The measured first ionization potential of lutetium is 5.43 eV. Tables give the first ionization potential of potassium as 4.34 eV.